r²SCAN run on w-BN (space group P63mc, No. 186), (11-20) plane strained biaxially by +1% (remark: without LO-TO splitting) finished: highest Γ-point phonon frequency = 1129 cm⁻¹; vs measured: unstrained BN (hexagonal, AA' stacking, P63/mmc): highest zone-centre phonon = 1367 cm⁻¹ (infrared spectroscopy)
r²SCAN run on Ba3Ga8 (space group Immm) finished: volume = 25.8 Å^3/atom
r²SCAN run on monoclinic Au5Bi2Ge (space group Cm, No. 8) finished: density of states at the Fermi level = 0.31 per eV per atom
r²SCAN run on MgW6O12 (space group R-3), temperature: 300, grain: 50 finished: κL along the highest-κ direction at 300 K (r2SCAN, BTE) = 14.15 W m-1 K-1, direction-averaged phonon thermal conductivity of the isotopically pure crystal at 300 K from the Boltzmann transport equation with r2SCAN = 13.70 W m-1 K-1, r2SCAN BTE 4ph share of heat-carrying phonon scattering at T = 300 K = 2.1 %, phonon mean free path at 50% cumulative lattice thermal conductivity at 300 K (BTE, r2SCAN) = 164.5 nm, r2SCAN phonon thermal conductivity in the a direction at 300 K from Boltzmann transport theory = 14.15 W m-1 K-1, b-axis κl at T = 300 K obtained by solving the BTE with the r²SCAN functional = 14.15 W m-1 K-1
r2SCAN+rVV10 run on monoclinic C8H6N2S6 (space group P21/c, No. 14) finished: electric field gradient Vzz at N = -5.58 ×10²¹ V/m², EFG asymmetry parameter η at the N site = 0.14, N NQCC (absolute value) = 2.76 MHz, highest ν_NQR(N) = 2.17 MHz
HSE run on tetragonal Pd2TiZr(110) surface (space group P4/mmm, No. 123), 13.0 Å thin film (remark: doubtful: it includes the strain energy of another functional's geometry) finished: surface formation energy = 1.59 J m⁻²
r²SCAN run on Cd2ZnSeTe2 (space group I-4m2), +1.2% shear strain between [001] and [100] finished: calculated energy gap = 1.08 eV
r2SCAN+rVV10 with HSE06 band edges run on C15H10CdO6 (space group P2/c), N on O's site, site 4g at 0.07 0.16 0.97 finished: unpaired-electron count n_unp at a net charge of 0 = 1, unpaired-electron count n_unp at a net charge of -1 = 0.00
r²SCAN run on tetragonal Ca2Ga5MgPd2 (space group P4/mbm, No. 127) finished: distance between the nearest palladium and gallium atoms = 2.58 Å, distance between the nearest calcium and palladium atoms = 2.76 Å, distance between the nearest magnesium and gallium atoms = 2.92 Å
HSE run on MgSnP2 (space group I-42d), Al on Sn's site finished: acceptor level (-1/0) above Ev = 0.05 eV, acceptor level (-1/0) below Ec = 2.04 eV
r²SCAN run on tetragonal AlHf2Zr (space group P4/mmm, No. 123) finished: real relative permittivity (n² − k²) at 633 nm = 0.27, ε2 at 633 nm = 26
r2SCAN+U shifted to the HSE06 gap run on monoclinic Ca2O6TiV (space group P21/m, No. 11) finished: calculated absorption onset relative to the band gap = 0.27 eV, photon energy at which the direct absorption coefficient reaches 10 μm⁻¹ = 3.76 eV, absorption coefficient at 589 nm from direct transitions = 0.00 per μm, η_max of an ideal 0.5 μm thick solar cell (direct transitions only) = 12.1 %
r²SCAN run on monoclinic As2Mg3O8 (space group P21/c, No. 14) finished: wavenumber of the most intense infrared band = 866 cm⁻¹, highest infrared intensity among the vibrational modes = 836 km/mol, ΣI_IR = 6603 km/mol, maximum polar-mode LO frequency ωLO = 951 cm⁻¹
r2SCAN with HSE06 band edges run on monoclinic CaGe4O9 (space group C2, No. 5), Al_{Ge}, Wyckoff site 4c, atomic coordinates 0.22, 0.29, 0.32 (remark: further charges may be stable) finished: no-phonon line energy for electron trapping by the defect in charge state 0 = 3.93 eV, Franck-Condon shift dFC for capture of an electron by a center of charge 0 = 1.28 eV, ⟨ħω⟩ (e⁻ capture, initial q = 0) = 61 meV, lower bound to the Huang-Rhys S factor for electron capture at a centre in charge state 0 = 21.0, classical electron capture barrier ΔEb (initial charge 0) = 1.38 eV, luminescence band maximum for radiative capture of an electron by the defect with charge 0 = 2.65 eV
r2SCAN+rVV10 run on GeAs2Te4 (space group R-3m) finished: average partial charge on germanium by Bader partitioning = 0.41 e, average partial charge on arsenic by Bader partitioning = 0.19 e, average partial charge on tellurium by Bader partitioning = -0.20 e
GGA-PBEsol run on θ-NTa (space group P-6m2, No. 187) finished: volume = 10.6 Å^3/atom; vs measured: volume = 10.78 Å³/atom (diffraction)
r2SCAN+SOC run on monoclinic LiO6Si2V (space group C2/c, No. 15) finished: m_orb(V) for M ∥ b = -0.039 Bohr magnetons
r²SCAN run on monoclinic Al2GeSi3W3 (space group C2, No. 5) finished: volume = 14.2 Å^3/atom
r2SCAN+rVV10 run on interface between In(101) and MgTiO3(10−14) (ilmenite structure) (remark: this method failed a lab check: a work of adhesion's change between two substrates) finished: work of separation (WoS) = 0.49 J m⁻², W_adh (upper limit 2 × metal surface energy) = 0.49 J m⁻², wetting angle = 93 °
r²SCAN run on monoclinic Ba3InZn (space group P21/c, No. 14) finished: Ba 5d partial density of states at the Fermi level per eV per Ba atom = 0.65, Zn 3d partial density of states at the Fermi level per eV per Zn atom = 0.003, In 5s partial density of states at the Fermi level per eV per In atom = 0.019, In 5p partial density of states at the Fermi level per eV per In atom = 0.64
PET-OMat-S (machine-learned potential) run on orthorhombic Ba2MgS4Sr (space group Cmmm, No. 65) (remark: without LO-TO splitting) finished: highest Γ-point phonon frequency = 268 cm⁻¹
r2SCAN+rVV10 run on hexagonal AgNbS2 (space group P63/mmc, No. 194) finished: heat of formation = -0.95 eV per atom
r²SCAN run on orthorhombic Au8CuSi2 (space group Immm, No. 71) finished: Cu 3d partial density of states at the Fermi level per eV per Cu atom = 0.11, Au 5d partial density of states at the Fermi level per eV per Au atom = 0.094, Si 3p partial density of states at the Fermi level per eV per Si atom = 0.41
rev-vdW-DF2 run on triclinic AuPSe4 (space group P-1, No. 2) finished: binding energy Eb between chains = 127 meV/Å, energy of the isolated chain relative to the most stable bulk phase = 160 meV/Å